DFT results

We ran B3LYP on shandite Co3S2Sn2 and found that its local spin moment on Co is 1.27 μB. Experimentally, it has an ordered moment of 0.32 μB (rhombohedral shandite-type, kagome Co layers, single crystal, for Co, 2 K, bulk magnetization).
When B20 CoSi is calculated with r2SCAN-L, the local spin moment on Co is 0.00 μB.
When LuCoC2 (Amm2) is calculated with OFR2, the local spin moment on Co is 0.00 μB.
We ran r2SCANh on BCo2 (#140) and found that its local spin moment on Co is 1.59 μB. When it is measured, the ordered moment is 0.8 μB (tetragonal CuAl2-type, for Co).
We ran r2SCAN+D3 on full-Heusler Co2SiTi and found that its local spin moment on Co is 1.16 μB and its local spin moment on Ti is 0.11 μB.
We ran r2SCAN+D3 on alpha-CoI2 (P-3m1) (remark: D3 may have made this false) and found that its local spin moment on Co is 2.50 μB.